First-principles data

As measured, unstrained PbTiO3 (P4mm) has a Debye temperature of 337 K (polycrystal, calorimetric, specific heat). PBEsol predicts that tetragonal PTO [P4mm, tetragonal] (-2% biaxial strain in the (001) plane) has an aggregate shear-wave velocity V<sub>S</sub> of 2.305 km/s and a θ<sub>D</sub> from the mean sound velocity of 324.2 K. PET-OMAD-S (machine-learned potential) predicts that cubic Ag<sub>3</sub>Al [Pm-3m, cubic] has an aggregate shear-wave velocity V<sub>S</sub> of 1.792 km/s and a θ<sub>D</sub> from the mean sound velocity of 237.9 K. PBEsol gives Cu3AgI4 [P-43m] an aggregate shear-wave velocity V<sub>S</sub> of 1.459 km/s and a θ<sub>D</sub> from the mean sound velocity of 161.4 K. PBEsol gives CuAu-ordered GaP<sub>0.5</sub>As<sub>0.5</sub> (+1.5% biaxial strain in the (001) plane) an aggregate shear-wave velocity V<sub>S</sub> of 3.161 km/s and a θ<sub>D</sub> from the mean sound velocity of 374.0 K. Experiment gives unstrained ZnS (F-43m) a transverse speed of sound of 2.776 km/s (295 K, Voigt-Reuss-Hill average of measured elastic constants). Experiment gives unstrained ZnS (phase not stated) a Debye temperature of 315 K (calorimetric, low-temperature limit). PBEsol predicts that wurtzite ZnS [P63mc] (+0.75% biaxial strain in the (0001) plane) has an aggregate shear-wave velocity V<sub>S</sub> of 2.844 km/s and a θ<sub>D</sub> from the mean sound velocity of 352.4 K. PET-OMAD-S (machine-learned potential) gives Sr4Se3S [Pm-3m] an aggregate shear-wave velocity V<sub>S</sub> of 2.538 km/s and a θ<sub>D</sub> from the mean sound velocity of 273.1 K. MACE-MPA-0 (machine-learned potential) gives cubic ordered AuAl<sub>0.5</sub>Ga<sub>1.5</sub> [Pn-3m, cubic] an aggregate shear-wave velocity V<sub>S</sub> of 1.494 km/s and a θ<sub>D</sub> from the mean sound velocity of 186.7 K. LDA gives tetragonal ordered Zn<sub>0.5</sub>Cd<sub>0.5</sub>S [P-4m2, tetragonal] an aggregate shear-wave velocity V<sub>S</sub> of 2.333 km/s and a θ<sub>D</sub> from the mean sound velocity of 281.9 K. PBEsol gives tetragonal AuPt [P4/mmm, tetragonal] an aggregate shear-wave velocity V<sub>S</sub> of 1.423 km/s and a θ<sub>D</sub> from the mean sound velocity of 190.9 K. PBEsol gives tetragonal beryllium sulfate (BeSO<sub>4</sub>) [I-4, tetragonal] (-2% biaxial strain in the (001) plane) an aggregate shear-wave velocity V<sub>S</sub> of 3.703 km/s and a θ<sub>D</sub> from the mean sound velocity of 535.4 K. Measurements on LuH2 (Fm-3m) find a Debye temperature of 361 K. PBEsol gives fluorite-type lutetium dihydride [Fm-3m, cubic] (remark: doubtful) an aggregate shear-wave velocity V<sub>S</sub> of 2.599 km/s and a θ<sub>D</sub> from the mean sound velocity of 395.2 K. PBEsol predicts that trigonal GaBP<sub>2</sub> [P3m1, trigonal] (+2% biaxial strain in the (0001) plane) has an aggregate shear-wave velocity V<sub>S</sub> of 4.562 km/s and a θ<sub>D</sub> from the mean sound velocity of 593.2 K. PBEsol gives orthorhombic PtRe [Pmma, orthorhombic] an aggregate shear-wave velocity V<sub>S</sub> of 2.619 km/s and a θ<sub>D</sub> from the mean sound velocity of 357.1 K. PBE gives cubic ordered Na<sub>0.75</sub>Li<sub>0.25</sub>Br [Pm-3m, cubic] an aggregate shear-wave velocity V<sub>S</sub> of 1.962 km/s and a θ<sub>D</sub> from the mean sound velocity of 218.9 K. LDA predicts that tetragonal Al<sub>3</sub>PAs<sub>2</sub> [I-4m2, tetragonal] has an aggregate shear-wave velocity V<sub>S</sub> of 3.589 km/s and a θ<sub>D</sub> from the mean sound velocity of 427.2 K. PBEsol gives tetragonal ordered Ga<sub>0.5</sub>Al<sub>0.5</sub>N [P4/mmm, tetragonal] (-1.2% biaxial strain in the (001) plane) an aggregate shear-wave velocity V<sub>S</sub> of 5.731 km/s and a θ<sub>D</sub> from the mean sound velocity of 914.5 K. PET-OMAD-S (machine-learned potential) predicts that cubic ordered K<sub>2</sub>Se<sub>0.75</sub>S<sub>0.25</sub> [Pm-3m, cubic] has an aggregate shear-wave velocity V<sub>S</sub> of 1.943 km/s and a θ<sub>D</sub> from the mean sound velocity of 196.0 K. PBEsol predicts that Ag3Pb [Pm-3m] has an aggregate shear-wave velocity V<sub>S</sub> of 1.320 km/s and a θ<sub>D</sub> from the mean sound velocity of 165.9 K. PBEsol predicts that Al2PAs [P3m1] (+2.4% biaxial strain in the (0001) plane) has an aggregate shear-wave velocity V<sub>S</sub> of 3.696 km/s and a θ<sub>D</sub> from the mean sound velocity of 433.4 K. PBEsol predicts that rhombohedral zinc germanium nitride (ZnGeN<sub>2</sub>) [R-3m, rhombohedral] (+1% biaxial strain in the (0001) plane) has an aggregate shear-wave velocity V<sub>S</sub> of 3.621 km/s and a θ<sub>D</sub> from the mean sound velocity of 565.8 K. PBEsol gives hexagonal TaHf<sub>3</sub>B<sub>8</sub> [P6/mmm, hexagonal] an aggregate shear-wave velocity V<sub>S</sub> of 4.575 km/s and a θ<sub>D</sub> from the mean sound velocity of 706.4 K. PBEsol predicts that MgZn3F8 [Immm] has an aggregate shear-wave velocity V<sub>S</sub> of 2.937 km/s and a θ<sub>D</sub> from the mean sound velocity of 435.4 K. PBEsol gives tetragonal ordered RbI<sub>0.5</sub>Br<sub>0.5</sub> [P4/mmm, tetragonal] an aggregate shear-wave velocity V<sub>S</sub> of 1.302 km/s and a θ<sub>D</sub> from the mean sound velocity of 121.9 K. LDA gives tetragonal Al<sub>3</sub>SbAs<sub>2</sub> [I-4m2, tetragonal] an aggregate shear-wave velocity V<sub>S</sub> of 3.027 km/s and a θ<sub>D</sub> from the mean sound velocity of 346.7 K.